| compound | symmetry | case | method | cell volume per atom [A^3/atom] | measured |
|---|---|---|---|---|---|
| Rb₃HoSc₂S₆ | C2/m | - | r²SCAN+rVV10 | 24.9 | - |
| Li₂TiCrS₄ | P2/m | - | r2SCAN meta-GGA | 16.2 | - |
| Rb₃Pm₂ErS₆ | C2/m | - | r²SCAN+rVV10 | 27.8 | - |
| C₁₆H₁₇ClO | P1̄ | - | r²SCAN+rVV10 | 8.7 | - |
| KCNS | Pbcm | - | PET-OMAD-S (machine-learned potential) | 20.5 | volume = 20.93 Å³/atom (diffraction) |
| CS₂ | Cmce | -0.8% equibiaxial strain in (001) | r²SCAN+D3(BJ) | 25.5 | - |
| RbIrS₂ | R3m | - | PET-OMAD-S (machine-learned potential) | 20.7 | - |
| InNbS₂ | P6̄m2 | - | r2SCAN meta-GGA | 20.8 | - |